{"formula": "CaAgCuCl4", "sg": "P21, monoclinic", "xc": "r²SCAN", "average volume per atom [A^3/atom]": 24.1}
{"formula": "Hf2SnP", "sg": "R3m", "xc": "r²SCAN", "DOS(EF) [per eV per atom]": 0.36}
{"formula": "ordered Ba2.5Sr2.5In", "sg": "C2/m, monoclinic", "xc": "r²SCAN", "remark": "metallic, and in good metals electrons carry most of the heat", "Pugh's ratio B/G": 2.01, "longitudinal sound velocity [km s⁻¹]": 2.42, "S-wave velocity VS [km s⁻¹]": 1.33, "average speed of sound [km s⁻¹]": 1.48, "T_Debye [K]": 119, "theoretical minimum κL [W m⁻¹ K⁻¹]": 0.21}
{"formula": "C9H12INO3", "sg": "P21", "xc": "r2SCAN+rVV10", "heat of formation [eV per atom]": -0.34}
{"formula": "PrNiIn", "sg": "P-62m, hexagonal", "xc": "r²SCAN", "unscreened free-electron (Drude) plasma energy [eV]": 3.33, "minimum unscreened plasma energy over polarizations [eV]": 2.80, "lowest plasmon excitation energy [eV]": 12.69, "solar absorptance αs (opaque) [%]": 42, "visible light transmittance of a 10 nm film [%]": 22, "width of the hyperbolic region [eV]": 0.00}
{"formula": "FeCuP6", "sg": "C2/m", "xc": "HSE", "theoretical band gap [eV]": 0.00}
{"formula": "Sr2AcCoO5", "sg": "I4/mcm, tetragonal", "xc": "r2SCAN+U", "nearest-neighbour Co–O distance [Å]": 1.84, "nearest-neighbour Sr–O distance [Å]": 2.44, "nearest-neighbour Ac–O distance [Å]": 2.83}
{"formula": "V2Se3", "sg": "C2/m", "case": "+1.6% uniaxial strain along [010]", "xc": "rVV10", "theoretical band gap [eV]": 0.00}
{"formula": "KNaNdTaO5", "sg": "P4/nmm, tetragonal", "case": "T/K = 300", "xc": "r²SCAN", "3rd-order/2nd-order force ratio in percent for thermal displacements with classical statistics": 16, "percentage contribution of four-phonon processes to the scattering of heat-carrying phonons": 12, "percentage contribution of tunneling to thermal conductivity": 12}
{"formula": "Ca2ZnSbAs", "sg": "P21/m, monoclinic", "xc": "r2SCAN+rVV10 and r2SCAN", "strongest IR peak position [cm^-1]": 203, "maximum IR mode intensity [km/mol]": 403, "ΣI_IR [km/mol]": 1568, "highest polar longitudinal optical phonon frequency [cm^-1]": 290}
{"formula": "In", "sg": "Fmmm", "xc": "r²SCAN", "unscreened free-electron (Drude) plasma energy [eV]": 9.94, "minimum unscreened plasma energy over polarizations [eV]": 9.74, "lowest plasmon excitation energy [eV]": 11.09, "−ε′/ε″ (633 nm)": 1.8, "solar absorptance αs (opaque) [%]": 11, "visible light transmittance of a 10 nm film [%]": 15, "experiment": "In (I4/mmm): plasma energy 10.9 eV (unrestricted Drude plus two-Lorentz fit)"}
{"formula": "scandium sesquichloride (Sc2Cl3)", "sg": "C2/m, monoclinic", "xc": "HSE", "theoretical lowest direct bandgap [eV]": 1.12}
{"formula": "tetragonal silicon disulfide", "sg": "I-42d, tetragonal", "xc": "r²SCAN", "formation energy relative to the convex hull [meV/atom]": 22, "cohesive energy [eV per atom]": 4.26, "mass density [g/cm3]": 2.28, "experiment": "SiS2 (Ibam): cohesive energy 4.21 eV per atom (heats of formation); SiS2 (orthorhombic, Ibam): density 2.04 g/cm³"}
{"formula": "Fr2AgAmBr6", "sg": "Fm-3m, cubic", "xc": "r2SCAN+rVV10 shifted to the HSE06 gap", "absorption coefficient at 589 nm from direct transitions [per μm]": 2.8, "η_max of an ideal 0.5 μm thick solar cell (direct transitions only) [%]": 18.4}
{"formula": "Ba3SrPd", "sg": "Pm-3m", "xc": "r²SCAN", "Ba 5p orbital occupancy per atom": 6.0, "mean energy of the filled barium 5p states measured from the Fermi level [eV]": -14.38, "Pd 4d orbital occupancy per atom": 9.7, "mean energy of the filled palladium 4d states measured from the Fermi level [eV]": -2.86}
{"formula": "interface between titanium(0001) and yttrium orthoaluminate (100)", "xc": "r2SCAN+rVV10 with HSE06 band edges", "n-type Schottky barrier height [eV]": 2.18}
{"formula": "GeSi2", "sg": "I41/amd", "case": "+1% uniaxial strain along [100]", "xc": "sX-LDA", "theoretical band gap [eV]": 0.65}
{"formula": "BaAu2Zn2", "sg": "I4/mmm, tetragonal", "xc": "GGA-PBEsol", "bulk modulus [GPa]": 68}
{"formula": "MgHgZn2S4", "sg": "I-42m, tetragonal", "case": "electrons as charge carriers", "xc": "r2SCAN + SOC", "thermopower at 900 K for a doping level of 1e+18 cm⁻³ [μV/K]": -443, "thermopower at 900 K for a doping level of 1e+19 cm⁻³ [μV/K]": -250, "thermopower at 900 K for a doping level of 1e+20 cm⁻³ [μV/K]": -95}
{"formula": "Sc2TaFe", "sg": "P4mm, tetragonal", "xc": "r2SCAN + SOC", "Fe orbital moment for magnetization along the c axis [μ_B]": 0.020, "Fe orbital magnetic moment (spin quantization axis along a) [μ_B]": 0.036}
{"formula": "a-NbScO4/gallium nitride stack", "xc": "r2SCAN with hybrid band edges", "remark": "a learned potential made the glass", "valence-band offset ΔEv (barrier for holes from GaN into NbScO4) [eV]": 1.228}
{"formula": "Nb2Mn21C6", "sg": "Fm-3m, cubic", "xc": "r²SCAN", "on-site magnetic moment m_Nb [μ_B]": -0.41}
{"formula": "MnSnAl", "sg": "P42/mmc, tetragonal", "xc": "r²SCAN", "theoretical band gap [eV]": 0.00}
{"formula": "alpha-aluminum orthophosphate", "xc": "r²SCAN", "me* (DOS) [m_e]": 0.51, "effective density of states at the conduction band edge at 300 K [cm^-3]": 9.2e+18, "energy separation between the two lowest conduction bands [eV]": 1.26, "hole effective mass [m_e]": 7.4, "density-of-states mass md* for holes [m_e]": 13, "hole effective density of states (Nv) at 300 K [cm^-3]": 1.2e+21}